Calculated properties

Crystal; Symmetry; Case; Method; Remark; Result; expt.
orthorhombic tridymite (silicon dioxide); C222_1, #20; (010) biaxial strain, ε = +2.4%; HSE06+BSE; -; "binding energy of the lowest Q = 0 exciton 1.407 eV; refractive index n at 589 nm with electron-hole interaction 1.520"; "unstrained SiO2 (amorphous, fused silica): refractive index 1.484 (at 313.2 nm); unstrained SiO2 (α-quartz, P3121): exciton binding energy 0.6 eV (single crystal, approximate, absorption edge minus first exciton peak)"
manganese thiogallate; P-42m, #111; T = 600 K; r²SCAN; -; "a-axis lattice thermal conductivity of a single 100 nm grain 5.1 W m⁻¹ K⁻¹; phonon thermal conductivity in the b direction inside one 100 nm grain 5.1 W m⁻¹ K⁻¹; c-axis κph within one 100 nm crystallite 2.3 W m⁻¹ K⁻¹"; -
N2 Sc1 Y1; R-3m, #166; -; r²SCAN; -; "effective mass of electrons in the (001) plane 0.24 m0; electron effective mass along c 0.23 m0"; -
K1 Pd2 Se3; P-3m1, #164; -; HSE06; -; theoretical band gap Eg 1.21 eV; -
Ca4 Ir1; I4_1/amd, #141; -; r²SCAN; -; "reflectivity at 450 nm 45 %; reflectivity at 550 nm 46 %; reflectivity at 633 nm 59 %; reflectivity at 650 nm 60 %"; -
N2 Te3 Y4; P2_1/c, #14; (100) slab, Te-terminated, with Te and Y beneath, from the bulk band edges; r²SCAN+rVV10; -; CBM depth below vacuum 3.27 eV; -
TiWCo5CuAl4; Pmmm; -; PBEsol+DMFT; -; theoretical band gap Eg 0.00 eV; -
ordered Ba3As0.5P1.5; R3, #146; -; r²SCAN+rVV10 shifted to the HSE06 gap; -; "theoretical absorption onset relative to the band gap 0.27 eV; threshold energy for direct absorption of 10 per micrometer 2.12 eV; direct-transition absorption coefficient α(589 nm) 8.7 per μm; ideal PCE at 0.5 μm absorber thickness (direct transitions only) 24.7 %"; -
Ca2 Co1 O4; Fddd, #70; -; r²SCAN; -; "modulus of rigidity 35 GPa; Young's modulus 95 GPa"; -
ReCl3; R-3m; -; r²SCAN+rVV10; -; CBM effective mass 35.00 m0; -
Bi1 Br6 Dy1; C2, #5; -; r²SCAN+rVV10; 4f levels left out; "energy above the convex hull 1 meV per atom; crystal density 5.08 g cm⁻³; ΔEf with SOC -1.429 eV atom⁻¹"; -
stannous sulfate; Pnma, #62; -; r²SCAN+rVV10; -; "avg. Bader vol. (Sn) 20.9 Å3; avg. Bader vol. (S) 3.5 Å3; avg. Bader vol. (O) 14.6 Å3"; -
TaGeSb; -; (100) film, about 7 Å thick (on the ordered crystal's own axes), with V for the outermost Ta; r²SCAN; -; net magnetization 0.33 Bohr magnetons per atom; -
M'-type yttrium tantalate; -; -; DD-r²SCANH; -; "theoretical largest spacing between adjacent energy levels near the Fermi level 6.715 eV; theoretical energy gap between occupied and unoccupied states 6.715 eV"; optical gap 5.1 eV (at an unstated temperature, from absorption and luminescence, on a powder)
V2Rh5Si; Pbam; -; r²SCAN; -; "EFG tensor eigenvalue Vzz for V -0.20 ×10²¹ V/m²; η of the EFG at V 0.77; magnitude of the V quadrupole coupling constant 0.255 MHz; max. NQR freq. (V) 0.051 MHz; EFG tensor eigenvalue Vzz for Si 2.96 ×10²¹ V/m²; η of the EFG at Si 0.24"; -
Ni3 Zn9 Zr1; C2/m, #12; -; r²SCAN; -; "Zr 4d electron count per atom (filled states) 3.6; zirconium 4d band centre (filled states only, Fermi level at zero) -2.01 eV; Ni 3d electron count per atom (filled states) 9.0; nickel 3d band centre (filled states only, Fermi level at zero) -1.87 eV; Zn 3d electron count per atom (filled states) 10; zinc 3d band centre (filled states only, Fermi level at zero) -7.53 eV"; -
SrZn2In5; Immm; -; r²SCAN; -; "shortest Zn–In bond length 2.67 Å; shortest Sr–Zn bond length 3.57 Å"; -
CuAu-type copper indium sulfide; -; uniaxial [110] strain of +1%; r²SCAN; -; "threshold energy for strong absorption (10 per micrometer) 1.918 eV; R at 589 nm 26.07 %; refractive index at 589 nm 2.907; k at 589 nm 0.682; refractive index at 193 nm 2.104; k at 193 nm 1.988"; unstrained CuInS2 (chalcopyrite, I-42d): refractive index 2.6
Al1 Fe3 Li4 O8; R-3m, #166; -; r²SCAN+U; -; "energy above the convex hull 34 meV per atom; crystal density 4.10 g cm⁻³"; -
NaNbO3/La0.5Bi0.5Al0.25Sc0.75O3 heterostructure grown on NaNbO3(001); -; -; a dielectric-dependent hybrid + spin-orbit coupling; -; "ΔEv (first layer relative to the second layer) -0.912 eV; theoretical bandgap of the first layer 3.531 eV; theoretical bandgap of the second layer 3.592 eV"; -
Ba2TiSnS6; P4mm; -; SevenNet-0 (machine-learned potential); doubtful: it relaxed to a cell whose proportions differ from the given one's by over 8%; "stiffness matrix element C44 14.11 GPa; Poisson's ratio (Voigt–Reuss–Hill average) 0.332; isotropic aggregate VP 3.825 km/s; isotropic aggregate VS 1.918 km/s; θD from elastic constants 213.8 K"; -
Ni1 O9 P3; P-1, #2; -; r²SCAN+U; -; highest spin moment in any atom-centred sphere 1.81 Bohr magnetons; -
ordered In0.25Ga0.75Sb; P-43m, #215; -; r²SCAN+rVV10; -; "average phonon frequency ⟨ω⟩ 139 cm^-1; Debye temperature from the first moment of the phonon density of states 266 K; largest gap in the phonon spectrum 0 cm^-1; ZPE 25.8 meV per atom; specific heat at constant volume at 298 K 0.235 J/(g K)"; -
Ca1 Mg6 O8 Zn1; P4/mmm, #123; -; HSE06; -; theoretical band gap Eg 4.53 eV; -